Formula & Space group & System & observed & Functional & Remark & Result \\
\hline
Ba$_2$GaTe & Cmcm & - & - & hybrid DFT (HSE06) & - & calculated smallest direct gap 0.35 eV \\
KMgCo$_2$Cl$_8$ & P$\bar{1}$ & - & - & hybrid DFT (HSE06) & - & calculated bandgap 0.4 eV \\
(001) Cu$_2$Ti$_3$O$_7$ surface & P2$_1$/c & - & - & DFT (r2SCAN) & with the H2O split & cation-site H$_2$O adsorption energy -0.93 eV; cation-site adsorption energy of CO relative to that of H$_2$O -0.43 eV \\
Pt$_4$Au$_2$Si$_7$ & C2/m & - & - & DFT (r2SCAN) & - & E$_f$ -0.4 eV per atom \\
orthorhombic CsPbBr$_3$ & - & holes & - & HSE06 + SOC & - & S (600 K, doping 1e+18 cm⁻³) 732 μV K⁻¹; S (600 K, doping 1e+19 cm⁻³) 534 μV K⁻¹; S (600 K, doping 1e+20 cm⁻³) 337 μV K⁻¹; S (600 K, doping 1e+21 cm⁻³) 149 μV K⁻¹ \\
RbLaW$_2$O$_8$ & C2/m & missing W atom, Wyckoff position 4i (0.3, 0, 0.07) & - & r²SCAN with HSE06 band edges & - & unpaired-spin count for q = -6 0.00 \\
SrCd$_2$ & Imma & - & - & DFT (r2SCAN) & - & modulus of rigidity 15.3 GPa; modulus of elasticity 40.2 GPa; Poisson's ratio 0.31; crystal density 5.96 g cm⁻³; hydrostatic bulk modulus 35.5 GPa; universal anisotropy index (5G_V/G$_R$ + K$_V$/K$_R$ − 6) 0.85 \\
C-type Lu$_2$Si$_2$O$_7$ & - & F substituting for O, 2c site (0, 0, 0.5), most favorable growth conditions for this defect & - & r²SCAN with HSE06 band edges & - & charge-state +1 formation energy (E$_F$ at the VB maximum) -2.93 eV; charge-state -1 formation energy (E$_F$ at the VB maximum) 6.95 eV \\
B$_2$AsBi & P$\bar{4}$m2 & - & - & DFT-PBEsol & - & VRH shear modulus G 86.56 GPa; E$_{VRH}$ 204.4 GPa; second-order elastic constant C$_{11}$ 237.3 GPa; second-order elastic constant C$_{12}$ 21.21 GPa; second-order elastic constant C$_{13}$ 60.61 GPa \\
Er$_2$SiO$_4$Se & Pbcm & - & - & DFT (r2SCAN) & - & hole Fröhlich parameter α$_h$ 4.17; E$_{bind}$ of the hole polaron 190 meV; average LO phonon energy 42 meV \\
Er$_2$Mn$_2$O$_7$ pyrochlore & - & - & - & r²SCAN+U & - & upper limit of the phonon spectrum 749 cm⁻¹; average phonon frequency 380 cm⁻¹; equivalent Debye temperature for the first phonon frequency moment 728 K; largest gap in the phonon spectrum 32 cm⁻¹; vibrational energy at 0 K 70.6 meV per atom; heat capacity per unit mass at constant volume and 298 K 0.366 J/g·K \\
SnTe & Pnma & ε$_{biax}$ = -3% in the (100) plane, all other strains zero & unstrained SnTe (Fm-3m): band gap 0.2 eV & hybrid DFT (HSE06) & - & calculated bandgap 0.0 eV \\
SbAs & R3m & - & SbAs (R-3m): volume 25.35 Å³/atom (diffraction) & rVV10 & - & volume 28 Å³ per atom \\
CuScSiTe4 & I-4 & - & - & DFT (LDA) & - & reciprocal of the direction-averaged inverse hole effective mass 1.331 mₑ \\
melt-quenched amorphous HfO$_2$-Lu$_2$O$_3$ (30.7 mol% Lu$_2$O$_3$, balance HfO$_2$) & - & - & - & r²SCAN with HSE06's shift & a learned potential made the glass & calculated optical band gap (Tauc) 5.475 eV; refractive index at 633 nm 2.039 \\
K$_2$TiF$_6$ & Fm$\bar{3}$m & - & - & hybrid DFT (HSE06) & - & calculated smallest direct gap 7.29 eV; calculated E$_{gap}$ with SO coupling 7.28 eV \\
MgMnCu$_4$Cd$_2$ & P4/mmm & - & - & vdW-DF2 & - & E$_f$ 0.1 eV per atom \\
Pna21 CdP2(100) on Cmcm Ta3N5(110) & - & - & - & r²SCAN+rVV10 & - & work of separation W$_{sep}$ 1.00 J m⁻²; smallest cross-interface atomic separation 2.33 Å; interface dipole potential -0.08 eV \\
NiTe2 & Pnnm & - & - & hybrid DFT (HSE06) & - & min. optical phonon freq. at Γ (imag. as negative) 55.44 cm⁻¹ \\
α-spodumene (LiAlSi$_2$O$_6$) & - & (110) slab, O-terminated, with AlO beneath & - & DFT (r2SCAN) & - & outward relaxation of surface O atoms relative to the slab center 0.08 Å \\
NbNi$_9$Al$_2$ & P4/mmm & - & - & DFT (r2SCAN) & - & plasma energy ħω_p 2.48 eV; root-mean-square Fermi velocity 2.36 ×10⁵ m/s; bulk resistivity × electron mean free path 25.8 ×10⁻¹⁶ Ω m²; minimum plasma frequency 2.13 eV; ω$_p$,max 2.63 eV; product of resistivity and electron mean free path along the most favourable axis 22.5 ×10⁻¹⁶ Ω m² \\
SrAg$_2$P & I$\bar{4}$m2 & - & - & DFT (r2SCAN) & - & in-plane ρλ product 23.28 10⁻¹⁶ Ω m²; ρλ product along [001] 16.04 10⁻¹⁶ Ω m² \\
YCl$_3$·6H$_2$O & P2/c & - & - & r²SCAN+rVV10 & - & energy above the ground-state hull 0.0 meV per atom; cohesive energy per atom 3.85 eV per atom; crystal density 2.14 g cm⁻³ \\
C$_2$H$_{10}$GaN & C2/c & - & - & r²SCAN+rVV10 & - & nitrogen electric field gradient (V$_{zz}$) -6.61 ×10²¹ V/m²; η of the EFG at N 0.35; modulus of the nitrogen nuclear quadrupole coupling e²Qq/h 3.27 MHz; highest N NQR frequency 2.74 MHz; gallium electric field gradient (V$_{zz}$) 18.4 ×10²¹ V/m²; η of the EFG at Ga 0.13 \\